Computed values

- hexagonal gallium nitride, -3% uniaxial strain parallel to [0001]: PBE+rVV10L average volume per atom 11.4 A^3/atom [experimental value: unstrained GaN (P63mc): volume 11.52 Å³/atom (diffraction)]
- trigonal ordered Ga0.5In0.5P in No. 156: DFT-LDA average volume per atom 22.3 A^3/atom
- BaBiO3 in Pm-3m: HSE06 hybrid DFT average volume per atom 16.5 A^3/atom [experimental value: BaBiO3 (C2/m): volume 16.51 Å³/atom (diffraction)]
- NZP-type RbTi2(PO4)3: r²SCAN+rVV10 average volume per atom 13.1 A^3/atom [experimental value: volume 12.97 Å³/atom (295 K, diffraction)]
- rhombohedral aluminum carbide, +1.6% uniaxial strain parallel to [0001]: PET-MAD-S 1.6 (machine-learned potential) average volume per atom 11.7 A^3/atom [experimental value: unstrained Al4C3 (R-3m): volume 11.42 Å³/atom (diffraction)]
- monoclinic Co2F7 in No. 15: r²SCAN+U average volume per atom 13.3 A^3/atom
- C in Fd-3m, +2% biaxial strain in the (001) plane: PBE+D3(BJ) average volume per atom 5.9 A^3/atom [experimental value: unstrained C (Fd-3m): volume 5.67 Å³/atom (323 K, diffraction)]
- monoclinic AsSCl in No. 14: rev-vdW-DF2 average volume per atom 24.0 A^3/atom
- rhombohedral AgZn4As3 in No. 166: DFT (PBE) average volume per atom 19.9 A^3/atom
- Na2Mg(CO3)2 in R-3: r2SCAN meta-GGA average volume per atom 10.4 A^3/atom [experimental value: volume 10.54 Å³/atom (diffraction)]
- monoclinic NaTlBi2S4 in No. 12: r²SCAN+rVV10 average volume per atom 25.2 A^3/atom
- orthorhombic Ba5Cu42P10 in No. 25: r2SCAN meta-GGA average volume per atom 14.8 A^3/atom